{"compound": "WGaSi", "space_group": "Pbcm", "method": "r2SCAN meta-GGA", "volume [Å³/atom]": 15.8}
{"compound": "Rb2TiF6", "space_group": "P63mc", "method": "r2SCAN meta-GGA", "volume [Å³/atom]": 16.6}
{"compound": "CsK2InCl6", "space_group": "R-3", "method": "vdW-DF3-opt1", "volume [Å³/atom]": 32.9}
{"compound": "B2 CoGa", "space_group": "Pm-3m", "measured": "volume 11.98 Å³/atom (diffraction)", "method": "r²SCAN-L", "volume [Å³/atom]": 11.6}
{"compound": "ZnHgSe2", "space_group": "Cm", "system": "+2% uniaxial strain along [001]", "method": "DFT (PBEsol)", "volume [Å³/atom]": 25.6}
{"compound": "Ir2Co8NiRu", "space_group": "C2", "method": "DFT (PBEsol)", "volume [Å³/atom]": 11.3}
{"compound": "Zr3Sn4Sb2", "space_group": "C2", "method": "r2SCAN meta-GGA", "volume [Å³/atom]": 22.8}
{"compound": "Ag3SbSe2S2", "space_group": "C2", "method": "r²SCAN+rVV10", "volume [Å³/atom]": 24.3}
{"compound": "Na2ScTiO4", "space_group": "P2/m", "method": "DFT (PBEsol)", "volume [Å³/atom]": 11.1}
{"compound": "Mg2Cd3Se5", "space_group": "R-3m", "method": "OFR2", "volume [Å³/atom]": 21.5}
{"compound": "AgCuMgSnTe4", "space_group": "I-4", "system": "+1% uniaxial strain along [001]", "method": "DFT-LDA", "volume [Å³/atom]": 30.6}
{"compound": "MgRuGe", "space_group": "P4/nmm", "method": "r2SCAN meta-GGA", "volume [Å³/atom]": 17.2}
{"compound": "Pd3AuSn6", "space_group": "R-3m", "method": "r2SCAN meta-GGA", "volume [Å³/atom]": 22.2}
{"compound": "Ni2PtFe", "space_group": "P4/mmm", "method": "EAM (force field)", "volume [Å³/atom]": 11.6}
{"compound": "SrYAuSe3", "space_group": "Pnma", "method": "r²SCAN+rVV10", "volume [Å³/atom]": 25.0}
{"compound": "HfSnS4", "space_group": "P3m1", "method": "r²SCAN+D3(BJ)", "volume [Å³/atom]": 22.7}
{"compound": "Ba2CeZrS6", "space_group": "P2_1/c", "method": "r²SCAN+rVV10", "volume [Å³/atom]": 26.6}
{"compound": "TaTi6", "space_group": "I4/mmm", "method": "r2SCAN meta-GGA", "volume [Å³/atom]": 17.3}
{"compound": "Ni4BC", "space_group": "P-3m1", "system": "2 + 2 superlattice", "method": "DFT (PBEsol)", "volume [Å³/atom]": 9.0}
{"compound": "Zr2PdNi3Al2", "space_group": "P3m1", "method": "HISS", "volume [Å³/atom]": 15.0}
{"compound": "BePo", "space_group": "F-43m", "method": "HSE06+D3", "volume [Å³/atom]": 23.6}
{"compound": "YInCu2Te4", "space_group": "P2/m", "method": "DFT (PBEsol)", "volume [Å³/atom]": 26.8}
{"compound": "UCo4Sn", "space_group": "F-43m", "method": "DFT-LDA", "volume [Å³/atom]": 13.1}
{"compound": "antiperovskite Ba3SnO", "space_group": "Pm-3m", "system": "+3.6% biaxial strain in the (110) plane", "measured": "unstrained Ba3SnO (Pm-3m): volume 32.34 Å³/atom (diffraction)", "method": "DFT (PBEsol)", "volume [Å³/atom]": 33.0}